DFT results

## GaLaF in R-3m
DFT (r2SCAN) results
mean Bader basin volume (La): 22.6 Å³
mean Bader basin volume (Ga): 24.4 Å³
mean Bader basin volume (F): 14.7 Å³

## In6WO12 (0001) covered by TaB2 (0001)
r²SCAN+rVV10 results
shortest distance across: 2.02 Å
interface dipole: 0.34 eV

## GaCo2Y3 in P4/mmm, -0.75% (001) biaxial strain
hybrid DFT (HSE06) results
calculated band gap: 0.00 eV

## Ce3SrS6 in P21/m
r²SCAN+rVV10 results
mean Bader charge (Sr): 1.57 e
mean Bader charge (Ce): 1.94 e
mean Bader charge (S): -1.23 e

## Zn4Ni4Sr3 in I-43m
DFT (r2SCAN) results
reflectance (450 nm): 47 %
reflectance (550 nm): 54 %
reflectance (633 nm): 58 %
reflectance (650 nm): 61 %

## ZnCu2Br4 in P-42m, P = 1.5 GPa
hybrid DFT (HSE06) results
lowest optical phonon at the zone centre (negative if imaginary): 45.98 cm⁻¹

## Sc2OSe2 in Ibam
DFT (r2SCAN) results
nearest neighbours (Sc–O): 2.13 Å
nearest neighbours (Sc–Se): 2.65 Å

## SnPtCa in Pnma
DFT (r2SCAN) results
mean phonon frequency (Ca): 166 cm-1
mean phonon frequency (Pt): 87 cm-1
mean phonon frequency (Sn): 129 cm-1

## SnZnAg2TeS3 in Cm
r²SCAN+rVV10 and r²SCAN results
elastic constant (C11): 90.2 GPa
elastic constant (C12): 30.1 GPa
elastic constant (C13): 54.3 GPa
elastic constant (C22): 89.2 GPa
elastic constant (C23): 48.0 GPa
elastic constant (C33): 81.9 GPa

## gamma-ZrH in P42/mmc
DFT (r2SCAN) results
volume: 13.1 Å³ per atom
measured: volume = 13.01 Å³/atom (diffraction)

## PdErSb in F-43m, absolute temperature 300 K
DFT (r2SCAN) results
median free path (heat carriers): 31 nm
median speed (heat carriers): 2.1 km/s
median lifetime (heat carriers): 15 ps

## CuZn2AlS4 in I-42m, at 300 K
DFT (r2SCAN) results
cubic forces at classical thermal displacements percent of harmonic: 20
four phonon percent of heat carrying phonons scattering: 13
tunnelling percent of conductivity: 1

## Al3CuN2S2 in P-4m2
DFT (PBEsol) results
mean electron effective mass: 0.27 electron masses

## Ba2NiRhIn6 in R-3m
DFT (r2SCAN) results
shear modulus: 30.2 GPa
Young's modulus: 77.6 GPa
Poisson ratio: 0.28
density: 6.98 g/cm³
hydrostatic bulk modulus: 59.7 GPa
universal anisotropy index: 1.3

## AlNbO4 in C2/m, electrons
HSE06 + SOC results
Seebeck coefficient at 300 K (doping 1e+18 per cm³): -590 μV/K
Seebeck coefficient at 300 K (doping 1e+19 per cm³): -393 μV/K
Seebeck coefficient at 300 K (doping 1e+20 per cm³): -208 μV/K
Seebeck coefficient at 300 K (doping 1e+21 per cm³): -85 μV/K

## ScC3Bi4 in R3m
r²SCAN+rVV10 results
formation energy: -0.15 eV per atom

## YPtZn2Al in Imm2
DFT (r2SCAN) results
interband ε2 (3 eV): 12
interband ε2 (5 eV): 7.4

## tetragonal rutile VO2
r²SCAN+U results
Curie temperature: 74 K
mean field temperature: 100 K
Curie Weiss temperature: 100 K
magnon bandwidth: 99 meV
spin wave stiffness: 83 meV Å²
exchange stiffness: 1.1 pJ/m
measured: Curie-Weiss temperature = -629 K (fit above the metal-insulator transition)

## Ru4FeSr10O20 in I4/m, absolute temperature 300 K
r²SCAN+U results
frequency below which heat is carried (50%): 62 cm-1
frequency below which heat is carried (90%): 183 cm-1

## MgMn6P6O24 in P1
r²SCAN+U results
volume: 13.2 Å³ per atom

## Mn2MgNa2O6 in C2/m
r²SCAN+U results
field gradient Vzz (Na): -1.41 ×10²¹ V/m²
field gradient's asymmetry (Na): 0.05
quadrupole coupling size (Na): 3.55 MHz
highest NQR line (Na): 1.78 MHz
field gradient Vzz (Mg): 1.12 ×10²¹ V/m²
field gradient's asymmetry (Mg): 0.64

## CsKMgPb in Amm2
WC results
formation energy: -0.21 eV per atom

## Zr4C2SbTe in P-6m2
DFT (r2SCAN) results
states at the Fermi level: 0.38 per eV per atom

## MgCu2 (100) covered by Na (110), lattice match 4
r²SCAN+rVV10 results
work of separation: 1.35 J/m²
shortest distance across: 2.82 Å
contact potential: -1.37 eV